Calculated properties

[r²SCAN+rVV10] BaHf4Se12Y2 (C2/m, no. 12): volume = 28.8 Å^3/atom
[PBEsol] TiB (Pnma): volume = 10.4 Å^3/atom [experiment: volume 10.67 Å³/atom (diffraction)]
[AM05] delafossite CuInO2 (R-3m, no. 166), +0.75% uniaxial strain along [11-20]: volume = 13.8 Å^3/atom [experiment: unstrained CuInO2 (R-3m): volume 13.60 Å³/atom (diffraction)]
[PBEsol] Fe2Hf3Ni (P4/mmm, no. 123), +3% uniaxial strain along [100]: volume = 15.2 Å^3/atom
[r²SCAN+rVV10] Ag2Br3Fr (Cmcm, no. 63): volume = 33.1 Å^3/atom
[r²SCAN+rVV10] RhVS3 (P3): volume = 16.6 Å^3/atom
[MACE-MPA-0 (machine-learned potential)] Fe3MnSi4 (R3, no. 146), +1.6% biaxial strain in the (0001) plane: volume = 11.3 Å^3/atom
[PBEsol] Cd2MgSe2Te2Zn (Cm, no. 8): volume = 29.1 Å^3/atom
[r²SCAN+U] C4Fe3NaO12 (R32, no. 155): volume = 10.3 Å^3/atom
[HSE06] B2HfK2O6 (R-3m, no. 166): volume = 13.0 Å^3/atom
[SCAN] Bi3O6Y (R3, no. 146): volume = 17.0 Å^3/atom
[r²SCAN+rVV10] β-O2Se (Pmc2_1, no. 26): volume = 13.9 Å^3/atom [experiment: O2Se (P42/mbc): volume 14.75 Å³/atom (286 K, diffraction)]